Laboratory data

By experiment, one obtains for Ni2MnGa (austenite, Fm-3m, Z = 4) a volume of the conventional unit cell of 196 Å³. Measurements on ScRh3 (Pm-3m, 4 atoms per cell, diffraction) yield a volume of the conventional unit cell of 59 Å³. By experiment, one obtains for MnSb6Pb4S14 (P21/c, 50 atoms per cell, diffraction) a volume of the conventional unit cell of 1220 Å³. Measurements on Ca3Cu2O4Br2 (I4/mmm, 22 atoms per cell, powder) yield a volume of the conventional unit cell of 353 Å³. By experiment, one obtains for TbZnAsO (P4/nmm, Z = 2, powder) a volume of the conventional unit cell of 138 Å³. Measurements on C9H11N2O2 (P-1, 48 atoms per cell, 120 K, diffraction) yield a volume of the conventional unit cell of 436 Å³. By experiment, one obtains for LuInAu (Fe2P type, P-62m, 9 atoms per cell, X-ray powder diffraction) a volume of the conventional unit cell of 193 Å³. Measurements on CoAs3 (skutterudite, Im-3, 32 atoms per cell, X-ray diffraction) yield a volume of the conventional unit cell of 549 Å³. By experiment, one obtains for Ti (β (bcc), Im-3m, 2 atoms per cell, high-temperature phase) a volume of the conventional unit cell of 37 Å³. Measurements on NiSe (NiAs type (β), P63/mmc, Z = 2, X-ray powder diffraction) yield a volume of the conventional unit cell of 62 Å³. By experiment, one obtains for K2ZnSn2Se6 (P4/ncc, 44 atoms per cell, 293 K, diffraction) a volume of the conventional unit cell of 1300 Å³. Measurements on Na2S (anti-fluorite, Fm-3m, Z = 4) yield a volume of the conventional unit cell of 277 Å³. Measurements on LaPb6BrO7 (Cmcm, 60 atoms per cell, 293 K, diffraction) yield a volume of the conventional unit cell of 1260 Å³. Measurements on TlHoTe2 (α-NaFeO2 type, R-3m, hexagonal axes, 12 atoms per cell) yield a volume of the conventional unit cell of 416 Å³. Measurements on MgAu3 (Amm2, 160 atoms per cell, diffraction) yield a volume of the conventional unit cell of 2680 Å³. By experiment, one obtains for TiN (Fm-3m, 8 atoms per cell, diffraction) a volume of the conventional unit cell of 76 Å³.